Simulation summary

Within DFT (r2SCAN), B6Mg2Ni21 (space group Fm-3m) is found to have an E_hull of 0.0 meV atom⁻¹, an energy of cohesion of 5.04 eV per atom, a DOS(E_F) of 0.58 per eV per atom, an unrenormalised electronic heat capacity coefficient of 39.7 mJ/(mol K²) and a ρ of 7.90 g cm⁻³.
C2Ge2Hf3Ti (space group P3m1) was studied in PBEsol+DMFT (remark: doubtful: differences from other cells or methods may come from unequal k-meshes, smearings or other settings), where its coefficient of the T-linear term in the electronic heat capacity equals 8.384 mJ/(mol K²).
C3Ga2Ta5 (space group R-3m) was studied in DFT (r2SCAN), where its E_hull equals 0.0 meV atom⁻¹, its energy of cohesion equals 7.44 eV per atom, its DOS(E_F) equals 0.20 per eV per atom, its unrenormalised electronic heat capacity coefficient equals 4.7 mJ/(mol K²), its ρ equals 13.26 g cm⁻³ and its SOC-corrected formation energy equals -0.614 eV per atom.
Within PBEsol+DMFT, B2CoRe (space group Amm2) is found to have a coefficient of the T-linear term in the electronic heat capacity of 6.488 mJ/(mol K²).
Within DFT (r2SCAN), BaCa11 (space group P6/mmm) is found to have an E_hull of 29 meV atom⁻¹, an energy of cohesion of 2.05 eV per atom, a DOS(E_F) of 1.16 per eV per atom, an unrenormalised electronic heat capacity coefficient of 32.8 mJ/(mol K²) and a ρ of 1.76 g cm⁻³.
Ca6SnZn5 (space group Immm) was studied in DFT (r2SCAN), where its E_hull equals 65 meV atom⁻¹, its energy of cohesion equals 2.26 eV per atom, its DOS(E_F) equals 0.51 per eV per atom, its unrenormalised electronic heat capacity coefficient equals 14.5 mJ/(mol K²), its ρ equals 3.78 g cm⁻³ and its SOC-corrected formation energy equals -0.332 eV per atom.
Within DFT (r2SCAN), BiNi6Sc12 (space group Im-3) is found to have an E_hull of 8 meV atom⁻¹, an energy of cohesion of 4.55 eV per atom, a DOS(E_F) of 1.05 per eV per atom, an unrenormalised electronic heat capacity coefficient of 46.9 mJ/(mol K²), a ρ of 4.92 g cm⁻³ and a SOC-corrected formation energy of -0.409 eV per atom.
α-niobium(IV) oxide (NbO2) was studied in r2SCAN, quasi-harmonic to first order, at constant pressure, with the electrons' part, if any, where its C_p(300 K) from r2SCAN equals 57.6 J/(mol K). In experiments on NbO2 (I41/a), the heat capacity is 57.48 J/(mol K) (α, 298.15 K).
L10 CoNi was studied in PBEsol+DMFT, where its coefficient of the T-linear term in the electronic heat capacity equals 39.10 mJ/(mol K²).
MnV (space group Pm-3m) was studied in PBEsol+DMFT, where its coefficient of the T-linear term in the electronic heat capacity equals 1.746 mJ/(mol K²).
low-temperature Ir2LaSi2 was studied in DFT (r2SCAN), where its E_hull equals 0.0 meV atom⁻¹, its energy of cohesion equals 6.63 eV per atom, its DOS(E_F) equals 0.31 per eV per atom, its unrenormalised electronic heat capacity coefficient equals 3.60 mJ/(mol K²), its ρ equals 10.9 g cm⁻³ and its SOC-corrected formation energy equals -1.110 eV per atom. In experiments on Ir2LaSi2 (P4/nmm), the Sommerfeld coefficient is 8.1 mJ/(mol K²) (from the heat capacity, on a polycrystal).
melt-quenched amorphous WMo (atomic ratio W:Mo = 63:37) was studied in DFT (r2SCAN) (remark: a learned potential made the glass; some cells are partly ordered), where its vibrational entropy at 300 K equals 4.39 k_B per atom and its E_ZPE equals 27.5 meV atom⁻¹.